crystal, space group, case, method, remark, result, experiment
rhombohedral Ti4Co3Ni, R-3m, -, DFT (r2SCAN), -, local magnetic moment on Ni -0.58 Bohr magnetons, -
YSc2ZrO, P4/mmm, -, DFT (r2SCAN), -, O 2p electron count per atom (filled states) 5.0; occupied O 2p band centre relative to EF -5.92 eV, -
hexagonal RbPbIO6, P6322, -, DFT (r2SCAN), -, maximum longitudinal piezoelectric modulus e 0.00 C/m²; largest longitudinal piezoelectric charge coefficient 0.0 pC/N; largest piezoelectric shear constant d 0.2 pC/N; abs(dh) 0.0 pC/N; max. longitudinal piezo voltage constant g 0.0 mV m/N; highest thickness coupling coefficient k_t² 0.0 %, -
downeyite (SeO2), -, "(110) surface, top layer a half-occupied layer of O, then Se, from the bulk band edges", hybrid DFT (HSE06), -, surface EA 3.33 eV, -
orthorhombic Ti4MoCo, Cmmm, -, DFT (r2SCAN), -, K0 135 GPa, -
(210) orthorhombic TiPdGe surface, Pnma, "top layer Ge, then Ti", DFT (r2SCAN), -, work function 4.56 eV, -
B1 HoSe, -, -, DFT (r2SCAN), -, average volume per atom 23.2 Å3/atom, volume = 22.91 Å³/atom (diffraction)
orthorhombic Cd2GeP4, Pnma, -, DFT (r2SCAN), -, vibrational Helmholtz energy A_vib at 50 K 40 meV per atom; vibrational Helmholtz energy A_vib at 100 K 36 meV per atom; vibrational Helmholtz energy A_vib at 200 K 19 meV per atom; vibrational Helmholtz energy A_vib at 298 K -8 meV per atom; vibrational Helmholtz energy A_vib at 600 K -131 meV per atom; vibrational Helmholtz energy A_vib at 1000 K -353 meV per atom, -
hexagonal Ca3CuGa3Ge2, P-62m, -, DFT (r2SCAN), "metallic, and in good metals electrons carry most of the heat", "B/G ratio 1.36; vl 4.98 km s⁻¹; vt 3.03 km s⁻¹; mean sound velocity vm 3.35 km s⁻¹; Debye temperature TD 367 K; κL,min 0.83 W m⁻¹ K⁻¹", -
NaCeOsH6, F-43m, -, DFT (r2SCAN), -, magnetisation μ0M 0.12 T, -
monoclinic CmS2Br2, C2/m, -, r2SCAN+rVV10, -, CBM effective mass 10.00 m_0, -
Zr6ON, P-31c, (11-23) surface, DFT (r2SCAN), -, work function 3.29 eV, -
tetragonal Ca2MnPt3Ga4, P-4m2, -, DFT (r2SCAN), -, mean atoms-in-molecules (AIM) charge on Ca 1.44 e; mean atoms-in-molecules (AIM) charge on Mn 0.54 e; mean atoms-in-molecules (AIM) charge on Pt -1.48 e; mean atoms-in-molecules (AIM) charge on Ga 0.26 e, -
(110) sulvanite-type Cu3VSe4 surface, -, "top layer a half-occupied layer of Cu2Se2, then CuVSe2, from the bulk band edges", hybrid DFT (HSE06), -, surface IP 5.00 eV, -
monoclinic YCu2As2O4Te2, C2/m, -, DFT (r2SCAN), -, shear modulus G 28.5 GPa; Young's modulus 71.0 GPa; Poisson's ratio σ 0.24; ρ_calc 5.77 g/cc; bulk modulus under hydrostatic loading 41.5 GPa; universal elastic anisotropy (AU) 0.61, -
trigonal PbH2CdO2Cl2, P3m1, -, MACE-MPA-0 (machine-learned potential), -, lowest optical-branch frequency at the BZ center (negative for an imaginary mode) 22.00 cm⁻¹, -